compound; space group; system; method; remark; result; measured
Al₄B₆O₁₅; R3; -; r2SCAN; -; "NLO coefficient d_powder 0.83 pm/V; maximum second-order NLO coefficient d for co-polarized fundamental and SH waves 1.20 pm/V; Miller coefficient 0.210 pm/V"; -
NiCsCl₃; P6₃/mmc; -; r²SCAN+U+rVV10; -; calculated minimum direct energy gap 3.41 eV; optical gap 3.51 eV (powder, diffuse reflectance)
Rb₃CsP₂Cl₁₀; Pmm2; -; DD-PBE0; -; calculated band gap E_g 5.34 eV; -
NiMgCs₂Cl₆; P3̄m1; -; r²SCAN+U+rVV10 shifted to the HSE06 gap; -; "energy at which direct absorption first reaches 1 per micrometre 4.69 eV; calculated E_onset − E_g 0.17 eV; energy at which direct absorption first reaches 10 per micrometre 5.05 eV; absorption coefficient at 589 nm from direct transitions 0.00 per μm; photovoltaic efficiency limit of a 0.5 μm film from direct optical transitions 0.0 %"; -
PbFe2(AsO4)2(OH)2; C2/m; (20-1) surface, ending in half a plane of PbFe2 over 2 O; r²SCAN+U; -; γ_surf 0.66 J m-2; -
In₄PAs₂Sb; I4̄; -; PBEsol0; -; calculated minimum direct band gap 0.897 eV; -
LaC₂AtO₆; C2/c; -; r2SCAN; -; "closest C–O contact distance 1.25 angstrom; closest At–O contact distance 2.30 angstrom; closest La–O contact distance 2.43 angstrom"; -
trirutile VTa₂O₆; -; Pb(Ta), 1 in every 8 substituted; HSE06; "not the ground state; doubtful: it includes the strain energy of another functional's geometry"; substitution energy E_sub 6.25 eV; -
SnAlPt₄Sc₂; Amm2; -; r2SCAN; -; "main component V_zz of the EFG tensor at Al -1.06 ×10²¹ V/m²; EFG asymmetry parameter η at the Al site 0.93; Al quadrupolar coupling constant C_Q (absolute value) 3.77 MHz; maximum aluminum nuclear quadrupole resonance (NQR) frequency 1.01 MHz; main component V_zz of the EFG tensor at Sn 16.2 ×10²¹ V/m²; EFG asymmetry parameter η at the Sn site 0.19"; -
SrBiO(BO3); C2/m; -; r2SCAN; -; "electron density-of-states effective mass 0.93 m_0; effective density of states at the conduction band edge at 300 K 2.2e+19 per cm³; ΔE to next CB 1.27 eV; effective mass (holes) 3.8 m_0; valence-band density-of-states effective mass 10 m_0; N_v at 300 K 8.4e+20 per cm³"; -
Ni₂LiP₃O₁₀; P2₁/m; -; HSE06; -; calculated minimum direct energy gap 5.68 eV; -
Cmcm CrB(021) on Pbam Ca2SnO4(010), fit 4; -; -; r²SCAN+rVV10; -; "shortest interfacial contact distance 1.84 angstrom; potential step due to the interface dipole 0.248 eV"; -